r2SCAN predicts that AcTcO4Br in C2/m has an electron density-of-states effective mass of 4.9 m0, an effective density of states in the conduction band at room temperature of 2.8e+20 per cm³, an energy of the next same-spin conduction band above the lowest conduction band of 0.19 eV, a m*_DOS,h of 20 m0, an effective DOS Nv (T = 300 K) of 2.2e+21 per cm³ and a VB1–VB2 splitting in the spin channel of the VBM of 0.00 eV.
B3LYP predicts that perovskite GdMnO3 has a lattice parameter along the a axis of 5.998 Å, a b-axis lattice constant of 7.431 Å and a unit-cell parameter c of 5.386 Å. In the lab, it shows a = 5.866, b = 7.431, c = 5.318 Å (diffraction, on the paper's own axes).